DFT results

1. Ca$_4$SbAs (P4/mmm): r²SCAN volume 30.8 Å³/atom
2. LiNH$_7$B (Pnma), $\mathrm{v_{N}}$ center, in equilibrium with the phases into which the crystal would decompose: r2SCAN+rVV10 with HSE06 band edges formation energy with Fermi level at valence band top (charge +1) -2.09 eV, formation energy with Fermi level at valence band top (charge 0) 2.65 eV, formation energy with Fermi level at valence band top (charge -1) 6.69 eV
3. SnAg$_2$SeTe$_2$ (Cmc2$_1$): HSE formation energy -0.24 eV/atom
4. orthorhombic BaSi$_2$, valence-band holes: HSE06 with spin–orbit coupling Seebeck coefficient at 600 K (doping 1e+18 per cm³) 594 μV/K, Seebeck coefficient at 600 K (doping 1e+19 per cm³) 397 μV/K, Seebeck coefficient at 600 K (doping 1e+20 per cm³) 213 μV/K, Seebeck coefficient at 600 K (doping 1e+21 per cm³) 79 μV/K
5. SnSrAs (Cmcm): GGA-PBEsol density 5.510 g/cm³, mean distance to the nearest neighbour 2.924 Å, lattice constant a 4.283 Å, lattice constant b 18.52 Å, lattice constant c 4.273 Å, mean distance from the Sn site to its 8 nearest neighbours 3.294 Å
6. Zr$_3$C$_2$ (Fddd): r²SCAN states at the Fermi level 0.29 per eV per atom
7. SrSbO$_2$Cl (Cmcm), at 300 K: r²SCAN lattice thermal conductivity within one 100 nm grain (a) 2.8 W/(m K), lattice thermal conductivity within one 100 nm grain (b) 1.1 W/(m K), lattice thermal conductivity within one 100 nm grain (c) 6.9 W/(m K)
8. CdAg$_2$SiTe$_3$Se (Cm), negative charge carriers (e⁻): HSE06 with spin–orbit coupling highest power factor over relaxation time (300 K) 2.9 ×10¹⁰ W/(m K² s), highest power factor over relaxation time (600 K) 11 ×10¹⁰ W/(m K² s), highest power factor over relaxation time (900 K) 23 ×10¹⁰ W/(m K² s)
9. La$_2$GeI$_2$ (R$\bar{3}$m): r2SCAN+rVV10 and r2SCAN strongest infrared line 120 cm-1, strongest infrared line's intensity 1613 km/mol, total infrared intensity 2053 km/mol, highest polar longitudinal frequency 194 cm-1
10. P63mc ZnO(11-20) on R-3c CaCO3(10-11): r2SCAN+rVV10 with HSE06 band edges valence offset (film less substrate) 0.744 eV, conduction offset (film less substrate) -3.87 eV
11. C2H6BiN9OS (P-1): r2SCAN+rVV10 bulk modulus 24 GPa
12. orthorhombic InS: HSEsol volume 23.5 Å³/atom; vs observed: volume = 23.29 Å³/atom (diffraction)
13. InAgGeSe$_4$ (I$\bar{4}$), negative charge carriers (e⁻): r2SCAN with spin–orbit coupling Seebeck coefficient at 600 K (doping 1e+18 per cm³) -348 μV/K, Seebeck coefficient at 600 K (doping 1e+19 per cm³) -167 μV/K, Seebeck coefficient at 600 K (doping 1e+20 per cm³) -56 μV/K
14. CdHgS$_2$ (R$\bar{3}$m): r2SCAN+rVV10 electron mass (in the ab plane) 0.32 m_e, electron mass (along c) 0.14 m_e
15. MnK$_3$O$_4$ (I$\bar{4}$2m): HSE sizes of the largest moments within atomic spheres (Mn) 1.59 μB
16. Cu2GeS3 (Cmc21), at 300 K: r²SCAN lattice thermal conductivity (a) 6.8 W/(m K), lattice thermal conductivity (b) 6.7 W/(m K), lattice thermal conductivity (c) 7.0 W/(m K); vs observed: Cu2GeS3 (high-temperature modification, F-43m): thermal conductivity = 1.2 W/(m K) (sample with excess S); Cu2GeS3 (phase not stated): thermal conductivity = 1.2 W/(m K) (300 K, with excess Ge)
17. PtHfSr$_2$O$_6$ (Fm$\bar{3}$m): GGA-PBEsol computed band gap 1.98 eV
18. Rh$_2$BaGeP, (100)-oriented film, about 8 Å thick, with Ir for the outermost Rh: HSE computed band gap 0.00 eV
19. Sc$_5$Y (R32): r²SCAN field gradient Vzz (Y) 0.04 ×10²¹ V/m²
20. orthorhombic InAgS$_2$, (100) face, outermost layer InAgS2, subsurface InAgS2 and InAgS2, from the bulk band edges: HSE surface electron affinity 5.01 eV
21. ZnSbP (R3m): MS0 (remark: doubtful: it includes the strain energy of another functional's geometry) formation energy 0.24 eV/atom
22. melt-quenched amorphous Ge$_{33.33}$O$_{66.67}$, $\mathrm{Rh_{Ge}}$ center, mean over sites: r²SCAN (remark: the same calculation in HSE06 failed its lab check; a learned potential made the glass) transition level above valence band (+1/0) 0.99 eV, transition level above valence band (0/-1) 2.66 eV, transition level above valence band (-1/-2) 4.17 eV
23. CuAgPO$_4$ (I$\bar{4}$): r2SCAN shifted to the HSE06 gap refractive index at 589 nm (across c) 2.36, refractive index at 589 nm (along c) 2.06
24. CuAcTe$_2$ (P2$_1$/c), (011) face: r2SCAN+rVV10 surface energy 0.45 J/m2
25. BaSb$_2$O$_4$ (C2/m): r2SCAN+rVV10 bulk modulus 25 GPa
26. CsRbLiPO4 (Pnma): r²SCAN volume 16.7 Å³/atom
27. Sr$_3$Te$_2$S (P$\bar{3}$m1), at 300 K: r2SCAN+rVV10 lattice thermal conductivity within one 100 nm grain (a) 2.8 W/(m K), lattice thermal conductivity within one 100 nm grain (b) 2.8 W/(m K), lattice thermal conductivity within one 100 nm grain (c) 3.0 W/(m K)
28. Cu2MgSiS4 (Pmn21): r²SCAN computed non-polar reference's band gap 0.64 eV
29. ThBiAcO$_6$ (Imm2), (101) face: r²SCAN (remark: perhaps lowered by a distortion) surface energy 0.73 J/m2
30. Cu$_4$Dy$_4$K$_2$S$_9$ (C2/m): r²SCAN elastic constant (C44) 31.9 GPa, elastic constant (C55) 32.7 GPa, elastic constant (C66) 39.3 GPa, elastic constant (C15) 6.3 GPa, elastic constant (C25) 1.8 GPa, elastic constant (C35) -5.4 GPa
31. Ti$_2$Sr$_5$N$_6$ (C2/c), $\mathrm{Li_{Sr}}$ center, site 8f at 0.04 0.24 0.0: r2SCAN with HSE06 band edges (remark: further charges may be stable) transition level above valence band (0/-1) 0.45 eV, transition level below conduction band (0/-1) 2.14 eV
32. alpha-Al$_2$SrO$_4$: BLYP formation energy -3.30 eV/atom; vs observed: formation enthalpy = -3.442 eV/atom (298 K, Barin's thermochemical tables)